Within r2SCAN, Y2Ni2In (P4/mbm) is found to have a shear modulus of 39 GPa and an elastic modulus (E) of 101 GPa.

Within r2SCAN, CaMgMo6Se8 (P-1) is found to have a shear modulus of 33 GPa and an elastic modulus (E) of 83 GPa.

quartz-type BAsO4 (P3121) was studied in r2SCAN, where its shear modulus equals 66 GPa and its elastic modulus (E) equals 158 GPa.

Within r2SCAN+rVV10, Hg2Cd2ZnSe5 (I-4m2) is found to have a shear modulus of 15 GPa and an elastic modulus (E) of 42 GPa.

Within r2SCAN, Ta2CrB2 (P4/mbm) is found to have a shear modulus of 224 GPa and an elastic modulus (E) of 536 GPa.

Ti2VC3 (Immm) was studied in r2SCAN, where its shear modulus equals 210 GPa and its elastic modulus (E) equals 505 GPa.

SbS2 (P21) was studied in r2SCAN+rVV10, where its shear modulus equals 16.7 GPa, its elastic modulus (E) equals 39.1 GPa, its Poisson coefficient equals 0.17, its volumetric mass density equals 4.28 g/cm³, its bulk modulus equals 19.4 GPa and its A^U equals 0.51.

Within r2SCAN, CsMoHP2O9 (P21/c) is found to have a shear modulus of 11.6 GPa, an elastic modulus (E) of 29.4 GPa, a Poisson coefficient of 0.27, a volumetric mass density of 3.32 g/cm³, a bulk modulus of 16.6 GPa and an A^U of 5.4.

Mn3Al4 (C2/m) was studied in r2SCAN, where its shear modulus equals 64.6 GPa, its elastic modulus (E) equals 150 GPa, its Poisson coefficient equals 0.16, its volumetric mass density equals 4.49 g/cm³, its bulk modulus equals 69.8 GPa and its A^U equals 1.2.

Cu2Au2Zn7 (C2/m) was studied in r2SCAN, where its shear modulus equals 47.3 GPa, its elastic modulus (E) equals 125 GPa, its Poisson coefficient equals 0.32, its volumetric mass density equals 10.2 g/cm³, its bulk modulus equals 117 GPa and its A^U equals 0.16.

Within r2SCAN, Sr3GaAlSn2 (Imm2) is found to have a shear modulus of 28.8 GPa, an elastic modulus (E) of 69.5 GPa, a Poisson coefficient of 0.21, a volumetric mass density of 4.51 g/cm³, a bulk modulus of 39.2 GPa and an A^U of 0.20.

CaMgAg2 (P4/mmm) was studied in r2SCAN, where its shear modulus equals 23.0 GPa, its elastic modulus (E) equals 60.0 GPa, its Poisson coefficient equals 0.31, its volumetric mass density equals 5.40 g/cm³, its bulk modulus equals 51.9 GPa and its A^U equals 0.99.

La5Sb4S (I4/m) was studied in r2SCAN+rVV10, where its shear modulus equals 35.2 GPa, its elastic modulus (E) equals 88.5 GPa, its Poisson coefficient equals 0.26, its volumetric mass density equals 6.12 g/cm³, its bulk modulus equals 61.2 GPa and its A^U equals 1.5.

ScCoGa2Al11 (P4mm) was studied in PBEsol, where its shear modulus equals 51 GPa and its elastic modulus (E) equals 129 GPa.

KBa2RuNb2O9 (P-3m1) was studied in r2SCAN, where its shear modulus equals 100 GPa and its elastic modulus (E) equals 253 GPa.

HfCu2Zn5 (Immm) was studied in r2SCAN, where its shear modulus equals 57.4 GPa, its elastic modulus (E) equals 148 GPa, its Poisson coefficient equals 0.29, its volumetric mass density equals 9.16 g/cm³, its bulk modulus equals 117 GPa and its A^U equals 1.0.

Within r2SCAN, MoPt2-type VPt2 (Immm) is found to have a shear modulus of 119 GPa and an elastic modulus (E) of 306 GPa.

Within r2SCAN+rVV10, La4IrSe2S (P2/m) is found to have a shear modulus of 33.9 GPa, an elastic modulus (E) of 87.9 GPa, a Poisson coefficient of 0.29, a volumetric mass density of 7.08 g/cm³, a bulk modulus of 70.2 GPa and an A^U of 0.67.

HfZrFe2 (Fm-3m) was studied in r2SCAN, where its shear modulus equals 70.7 GPa, its elastic modulus (E) equals 181 GPa, its Poisson coefficient equals 0.28, its volumetric mass density equals 10 g/cm³, its bulk modulus equals 139 GPa and its A^U equals 0.54.

t-CPPD (Ca2P2O7·2H2O) was studied in r2SCAN+rVV10, where its shear modulus equals 30 GPa and its elastic modulus (E) equals 75 GPa.

Within r2SCAN, HoRh2 (Fd-3m) is found to have a shear modulus of 67.6 GPa, an elastic modulus (E) of 179 GPa, a Poisson coefficient of 0.33, a volumetric mass density of 11.9 g/cm³, a bulk modulus of 172 GPa and an A^U of 0.38.

CuIn3Sb2Te2 (P-4m2) was studied in r2SCAN+rVV10, where its shear modulus equals 21.5 GPa, its elastic modulus (E) equals 56.3 GPa, its Poisson coefficient equals 0.31, its volumetric mass density equals 5.84 g/cm³, its bulk modulus equals 48.6 GPa and its A^U equals 0.72.

When AlO(OH) (Pmn21) is measured, the shear modulus is 145.2 GPa (single crystal, Brillouin scattering). Within r2SCAN+rVV10, AlO(OH) (Cmc21) is found to have a shear modulus of 77 GPa and an elastic modulus (E) of 189 GPa.

BaMg2Ag2Ga2 (R-3m) was studied in r2SCAN, where its shear modulus equals 20.1 GPa, its elastic modulus (E) equals 53.0 GPa, its Poisson coefficient equals 0.32, its volumetric mass density equals 5.51 g/cm³, its bulk modulus equals 47.7 GPa and its A^U equals 3.3.

Within r2SCAN+U, Cu4GeO6 (C222) is found to have a shear modulus of 30 GPa and an elastic modulus (E) of 83 GPa.

HfNiP (Pnma) was studied in r2SCAN, where its shear modulus equals 96.9 GPa, its elastic modulus (E) equals 251 GPa, its Poisson coefficient equals 0.29, its volumetric mass density equals 10.8 g/cm³, its bulk modulus equals 202 GPa and its A^U equals 0.15.

Within r2SCAN+rVV10, MgSn2Sb2 (Cmc21) is found to have a shear modulus of 15 GPa and an elastic modulus (E) of 39 GPa.

Ti5MoMn6 (Immm) was studied in r2SCAN, where its shear modulus equals 58.5 GPa, its elastic modulus (E) equals 154 GPa, its Poisson coefficient equals 0.32, its volumetric mass density equals 6.89 g/cm³, its bulk modulus equals 139 GPa and its A^U equals 1.0.

Within r2SCAN, Zr5Si (Cmmm) is found to have a shear modulus of 23.9 GPa, an elastic modulus (E) of 66.6 GPa, a Poisson coefficient of 0.39, a volumetric mass density of 6.35 g/cm³, a bulk modulus of 102 GPa and an A^U of 0.98.

Within r2SCAN, SrMgGa3 (I-4m2) is found to have a shear modulus of 41.1 GPa, an elastic modulus (E) of 97.6 GPa, a Poisson coefficient of 0.19, a volumetric mass density of 4.85 g/cm³, a bulk modulus of 51.9 GPa and an A^U of 0.13.

Measurements on Mg3SiO4F2 (Pnma) find a density of 3.194 g/cm³ (fluor-norbergite, X-ray density). Within r2SCAN, Mg3SiO4F2 norbergite is found to have a shear modulus of 73.3 GPa, an elastic modulus (E) of 183 GPa, a Poisson coefficient of 0.25, a volumetric mass density of 3.21 g/cm³, a bulk modulus of 122 GPa and an A^U of 0.10.

Sc4IrPd2 (R-3m) was studied in r2SCAN, where its shear modulus equals 48.0 GPa, its elastic modulus (E) equals 125 GPa, its Poisson coefficient equals 0.30, its volumetric mass density equals 7.14 g/cm³, its bulk modulus equals 104 GPa and its A^U equals 0.46.